Simulation summary

r2SCAN+rVV10 run on RbSH [P21/m] finished: volume = 26 Å^3/atom
r2SCAN+rVV10 run on NiMnF₈ (nickel manganese fluoride) [I-4, No. 82] finished: volume = 11 Å^3/atom
r²SCAN run on Li-Ta-Al compound Li₂TaAl₅ [P4/mmm, No. 123] finished: volume = 16 Å^3/atom
r2SCAN+SOC run on Cu₂CdSiSeTe₃ [Cm, No. 8], ε_[100] = -1%, uniaxial finished: volume = 26 Å^3/atom
r²SCAN run on Al2.5Ir1.5C3 [R-3m], random alloy (remark: The cell didn't keep the structure that is given, since its atoms lie 0.32 Å (rms) from their sites, so its values are those of a distorted form) finished: volume = 12 Å^3/atom
r²SCAN run on Ca2Pd4AuAs3 [P-4m2] finished: volume = 19 Å^3/atom
r²SCAN run on Pt8Zn2Sn [C2/m] finished: volume = 15 Å^3/atom
PET-OMat-S (machine-learned potential) run on V₁₂Ga₂SiGe [Fm-3, No. 202] finished: volume = 14 Å^3/atom
r²SCAN run on Mn-Ni-Zn compound MnNiZn₂ [Fm-3m, No. 225] finished: volume = 13 Å^3/atom
r2SCAN+U run on BiCdPuO₆ (bismuth cadmium plutonium oxide) [P-31c, No. 163] finished: volume = 15 Å^3/atom
r²SCAN run on Sc2Hf3N4 [C2/m] finished: volume = 13 Å^3/atom
r²SCAN run on Ti₃FeIr₂Ga₂Al [Amm2, No. 38] finished: volume = 15 Å^3/atom
GGA-PBEsol run on YCuInGa4 [P4/mmm] finished: volume = 18 Å^3/atom
GGA-PBEsol run on Ru-Rh-Ni compound Ru₄RhNi [P3m1, No. 156], at 2.5 GPa finished: volume = 13 Å^3/atom
GGA-PBEsol run on Pt₁₀PbSi (platinum lead silicide) [Pmmm, No. 47] finished: volume = 15 Å^3/atom
GGA-PBEsol run on Ti-Au compound Ti₃Au [P4/mmm, No. 123] finished: volume = 16 Å^3/atom; vs experimental value: Ti3Au (Pm-3m): volume = 17.83 Å³/atom (diffraction)
r²SCAN run on Mg-Ga compound Mg₅Ga₃ [Cmmm, No. 65] finished: volume = 19 Å^3/atom
r²SCAN run on Sc₃MgO (scandium magnesium oxide) [Pm-3m, No. 221] finished: volume = 18 Å^3/atom
r²SCAN run on CdTh(AsO₄)₂ [I-4m2, No. 119] finished: volume = 14 Å^3/atom
r²SCAN run on Mn-Pt-Cu compound MnPt₃Cu₄ [Immm, No. 71] finished: volume = 13 Å^3/atom
PET-OMat-S (machine-learned potential) run on Hg2Mg3S2Te3 [R3m] finished: volume = 31 Å^3/atom
PET-OMAD-S (machine-learned potential) run on CuCN₂ [R-3m, No. 166] finished: volume = 10 Å^3/atom; vs experimental value: CuCN2 (Cmcm): volume = 10.86 Å³/atom (diffraction)
r²SCAN run on Co₃S₄ (cobalt sulfide) [C2/m, No. 12] finished: volume = 14 Å^3/atom; vs experimental value: Co3S4 (Fd-3m): volume = 14.84 Å³/atom (diffraction)
HSE06 run on Ti-Au-In compound TiAuIn [P6₃/mmc, No. 194] finished: volume = 18 Å^3/atom
vdW-DF-cx run on SnSe₂ (tin selenide) [R3m, No. 160], at 0.5 GPa finished: volume = 25 Å^3/atom; vs experimental value: SnSe2 (P-3m1) at ambient pressure: volume = 25.74 Å³/atom (diffraction)
r2SCAN+U run on Rb₆Mn₃Cl₁₄ (rubidium manganese chloride) [P3, No. 143] finished: volume = 34 Å^3/atom
vdW-DF2 run on ZrNi2Hg3 [P6/mmm] finished: volume = 21 Å^3/atom
SevenNet-l3i5 (machine-learned potential) run on Rb₂ScAgF₆ (rubidium scandium silver fluoride) [R-3, No. 148] finished: volume = 18 Å^3/atom
HSE06 run on PbMgCd2Zn2Se6 [Cm] finished: volume = 27 Å^3/atom
WC run on Ti2Co6B [Fm-3m] finished: volume = 11 Å^3/atom
N12 run on Rh-Ag compound Rh₃Ag [Cmmm, No. 65] finished: volume = 14 Å^3/atom
r2SCAN+rVV10 run on Sr2YUS6 [P21/c] finished: volume = 26 Å^3/atom